Compound, Space group, lab value, Functional, Bulk modulus [GPa]
In₂Sn₂S₅, "C2/m, #12", -, r2SCAN+rVV10, 37
ScZrCo2, Fm-3m, -, DFT (r2SCAN), 122
Sc₂PbP, "R-3m, #166", -, DFT (r2SCAN), 76
Ni3Sb2Te2, Cm, -, r2SCAN+rVV10, 89
FeCo₄, "I4/m, #87", -, DFT (r2SCAN), 202
PdAsSe4, P2/m, -, r2SCAN+rVV10, 42
Ca₂Rh₃P₃, "Immm, #71", -, DFT (r2SCAN), 131
TmNi₂Al₃, "P6/mmm, #191", -, DFT (r2SCAN), 127
K₂EuCdBiSb, "I2₁2₁2₁, #24", -, DFT (r2SCAN), 21
RbCON₄H, "P-1, #2", -, DFT (r2SCAN), 18
La4Fe4AlGa, C2, -, PET-OMat-S (machine-learned potential), 45
Re₂P, "Pnma, #62", bulk modulus = 304 GPa (powder), revPBE, 292